DFT results

## tetragonal Cs₄TiTe₄ (P-42₁c)
PBE results
formation energy: -1.00 eV/atom

## tetragonal NaSn₂ (I4/mmm), in the unit cell of NaIn₂
PW91 results
calculated band gap: 0.00 eV

## cubic ZrCoSb (F-43m), in the unit cell of TiCoSb
WC results
net magnetic moment: 0.00 μB/atom

## trigonal BeCO₃ (P3₁21)
HSE06 results
volume: 8.7 Å³/atom

## AlB2-type YB₂, under 4 GPa
PBEsol results
bulk modulus: 188 GPa

## L10 AuCu, +0.5% isotropic strain within the (001) plane
PBEsol results
lattice constant a: 2.855 Å
lattice constant c: 3.494 Å
density: 15.19 g/cm³
mean distance to the nearest neighbour: 2.670 Å
shortest distance from Au to its first shell of neighbours: 2.670 Å
longest distance from Au to its first shell of neighbours: 2.855 Å
lab value: unstrained AuCu (tetra-auricupride, P4/mmm): density 15.03 g/cm³; unstrained AuCu (P4/mmm): a = 2.8, c = 3.67 Å (X-ray diffraction)

## InGaN2 (P-4m2)
GW (G₀W₀@PBE) results
calculated smallest direct gap: 0.916 eV
lab value: In0.5Ga0.5N (alloy, wurtzite, P63mc): band gap 1.75 eV (film, 295 K, optical absorption)

## orthorhombic Li₂Si₃O₇ (Cmc2₁)
r²SCAN+rVV10 results
density: 2.52 g/cm³
energy above competing phases: 22 meV/atom
cohesive energy: 6.02 eV/atom

## Zn2Ge2SbP3 (C2)
HSE06 results
calculated least direct gap: 1.42 eV
density: 4.63 g/cm³
energy above competing phases: 44 meV/atom

## cubic NaSmSe₂ (Fd-3m)
PBE results
density: 5.09 g/cm³
energy above competing phases: -110 meV/atom

## niobium-doped WS₂ with a dopant concentration of 10^20.3 cm⁻³, grown at 1100 °C and anion share 0.9
VASP (PBEsol) results
log10 of the holes per cm³: 20.30
supersaturation: -0.503 eV

## tetragonal Th₂Rh (I4/mcm)
r2SCAN results
formation energy: -0.59 eV/atom

## Zr3Cu4Si4 (Immm), pH: 7
a Pourbaix diagram (r²SCAN, with tabulated energies of ions and oxides) results
driving force to decompose in water at pH 7 and 0 V: 2.50 eV per atom
share of its atoms other than O and H that dissolve or leave as gas at pH 7 and 0 V: 9 %
volume of the solids with oxygen that it turns into at pH 7 and 0 V, over its own: 1.2

## CsSbBr6 (F-43m)
HSE06 results
calculated band gap: 1.46 eV

## orthorhombic Ba₄InNbO₈ (Cmmm)
the RPA on the volume (on PBEsol's orbitals) results
volume by the RPA: 16.51 Å³ per atom

## Na2NiF5 (Immm)
r²SCAN+U results
density: 3.32 g/cm³
energy above competing phases: 19 meV/atom